crystal  space group  case  theory  remark  result  observed
Ag2Y  #139  using the ScAg2 cell parameters  DFT (PBE)  -  lowest optical phonon at the zone centre (negative if imaginary) 138.0 cm⁻¹  -
Al3PAs2  #156  (10-10) biaxial strain, ε = +2%  DFT (PBEsol)  -  lowest optical phonon at the zone centre (negative if imaginary) 66.31 cm⁻¹; mean lattice thermal conductivity at 300 K 43.51 W/(m K); lattice thermal conductivity across the c axis at 300 K 48.64 W/(m K); lattice thermal conductivity along the c axis at 300 K 33.23 W/(m K); mean lattice thermal conductivity at 300 K with a single isotope of each element 43.51 W/(m K)  -
CuKS2  #63  -  DFT (PBEsol)  -  lowest optical phonon at the zone centre (negative if imaginary) 19.17 cm⁻¹  -
LuRbTe2  #166  -  PET-OMAD-S (machine-learned potential)  -  lowest optical phonon at the zone centre (negative if imaginary) 63.73 cm⁻¹; mean lattice thermal conductivity at 300 K 1.561 W/(m K); lattice thermal conductivity across the c axis at 300 K 1.583 W/(m K); lattice thermal conductivity along the c axis at 300 K 1.518 W/(m K); mean lattice thermal conductivity at 300 K with a single isotope of each element 1.572 W/(m K)  -
AlScN2  #166  -  DFT (PBEsol)  -  lowest optical phonon at the zone centre (negative if imaginary) 217.2 cm⁻¹; mean lattice thermal conductivity at 300 K 26.32 W/(m K); lattice thermal conductivity across the c axis at 300 K 26.48 W/(m K); mean lattice thermal conductivity at 300 K with a single isotope of each element 26.33 W/(m K)  -
ZrHfO4  #12  -  SevenNet-0 (machine-learned potential)  -  lowest optical phonon at the zone centre (negative if imaginary) 69.09 cm⁻¹  -
TiPbO3  #99  (001) biaxial strain, ε = +1.2%  vdW-DF-C09  -  lowest optical phonon at the zone centre (negative if imaginary) -99.13 cm⁻¹  -
LaKS2  #166  (0001) biaxial strain, ε = +3%  DFT (LDA)  -  lowest optical phonon at the zone centre (negative if imaginary) 99.97 cm⁻¹  -
BaBe2N2  I4/mcm  -  DFT (PBEsol)  -  lowest optical phonon at the zone centre (negative if imaginary) 85.00 cm⁻¹; mean lattice thermal conductivity at 300 K 11.68 W/(m K); lattice thermal conductivity across the c axis at 300 K 15.15 W/(m K); lattice thermal conductivity along the c axis at 300 K 4.721 W/(m K); mean lattice thermal conductivity at 300 K with a single isotope of each element 11.73 W/(m K)  -
Al6Ca  #221  -  DFT (PBEsol)  -  lowest optical phonon at the zone centre (negative if imaginary) -96.53 cm⁻¹  -
hexagonal MgB2  -  at p = 10 GPa  DFT (r2SCAN)  -  lowest optical phonon at the zone centre (negative if imaginary) 378.3 cm⁻¹; resistivity from phonons at 300 K (in the basal plane) 5.129 μΩ cm; resistivity from phonons at 300 K (along c) 4.860 μΩ cm; electron-phonon coupling constant λ 0.595; electrons' mean free path at 300 K 22.59 nm  MgB2 (P6/mmm) at ambient pressure: resistivity 9.6 μΩ cm (polycrystal, 300 K), electron–phonon coupling constant 0.89 (polycrystal, 87.7% dense, by McMillan's formula, McMillan formula with Tc = 39 K)
beta-Y2Si2O7  C2/m  +0.5% uniaxial strain along [010]  MACE-MPA-0 (machine-learned potential)  -  lowest optical phonon at the zone centre (negative if imaginary) 111.5 cm⁻¹  -
Sn3Co7Au2  #156  -  PET-OMat-S (machine-learned potential)  -  lowest optical phonon at the zone centre (negative if imaginary) 38.29 cm⁻¹  -
WSnNa2O6  #148  -  PET-OMAD-S (machine-learned potential)  -  lowest optical phonon at the zone centre (negative if imaginary) 60.02 cm⁻¹  -
Nb3CN  R3m  -  DFT (PBEsol)  -  lowest optical phonon at the zone centre (negative if imaginary) 109.8 cm⁻¹; resistivity from phonons at 300 K (in the basal plane) 40.47 μΩ cm; resistivity from phonons at 300 K (along c) 35.10 μΩ cm; electron-phonon coupling constant λ 0.950; electrons' mean free path at 300 K 2.649 nm  -
Ru3TaTi2  #123  -  DFT (r2SCAN)  -  lowest optical phonon at the zone centre (negative if imaginary) 95.90 cm⁻¹  -
Ca4PBiO  #107  +1% (100) biaxial strain, out-of-plane dimension fixed  DFT (PBE)  -  lowest optical phonon at the zone centre (negative if imaginary) 74.88 cm⁻¹  -
Nb2ZrC  P63/mmc  -  DFT (PBEsol)  -  lowest optical phonon at the zone centre (negative if imaginary) -69.32 cm⁻¹  -
hexagonal WC  #187  at p = 2.5 GPa  PET-OMat-S (machine-learned potential)  -  lowest optical phonon at the zone centre (negative if imaginary) 574.5 cm⁻¹  -
MgZnO2  P-6m2  +2% uniaxial strain along [1-100]  DFT (PBEsol)  -  lowest optical phonon at the zone centre (negative if imaginary) 193.2 cm⁻¹  -
Au4NF  #215  at p = 2.5 GPa  PET-MAD-S 1.6 (machine-learned potential)  -  lowest optical phonon at the zone centre (negative if imaginary) 14.90 cm⁻¹  -
In3PSb2  #44  -  DFT (LDA)  -  lowest optical phonon at the zone centre (negative if imaginary) 41.05 cm⁻¹  -
clausthalite (PbSe)  -  -2.4% (001) biaxial strain, out-of-plane dimension fixed  DFT (PBEsol)  -  lowest optical phonon at the zone centre (negative if imaginary) 51.88 cm⁻¹  -
NbWHf2O8  #65  -  PET-OMat-S (machine-learned potential)  -  lowest optical phonon at the zone centre (negative if imaginary) 81.88 cm⁻¹  -
hcp Cd  -  -  PET-OMat-S (machine-learned potential)  doubtful: it relaxed to a cell whose proportions differ from the given one's by over 8%  lowest optical phonon at the zone centre (negative if imaginary) 35.81 cm⁻¹  -
Hf2TiC3  P-3m1  -  DFT (PBEsol)  -  lowest optical phonon at the zone centre (negative if imaginary) 125.6 cm⁻¹; resistivity from phonons at 300 K (in the basal plane) 15.24 μΩ cm; resistivity from phonons at 300 K (along c) 13.60 μΩ cm; electrons' mean free path at 300 K 20.36 nm  -
PtRuHfSi2  #119  -  PET-OMat-S (machine-learned potential)  -  lowest optical phonon at the zone centre (negative if imaginary) 66.72 cm⁻¹  -
rock-salt ScAs  -  (001) biaxial strain, ε = +2.4%  DFT (PBE)  -  lowest optical phonon at the zone centre (negative if imaginary) 196.6 cm⁻¹  -
VTi2CN2  #156  -  DFT (PBEsol)  -  lowest optical phonon at the zone centre (negative if imaginary) 178.8 cm⁻¹  -
SnAg2Pd  #225  -  PET-MAD-S 1.6 (machine-learned potential)  -  lowest optical phonon at the zone centre (negative if imaginary) 94.38 cm⁻¹  -
tetragonal InLiO2  -  (001) biaxial strain, ε = -2.4%  PBE+D3  -  lowest optical phonon at the zone centre (negative if imaginary) 120.9 cm⁻¹  -
Zn3HgS4  #6  at p = 1.5 GPa  DFT (PBEsol)  -  lowest optical phonon at the zone centre (negative if imaginary) 25.56 cm⁻¹  -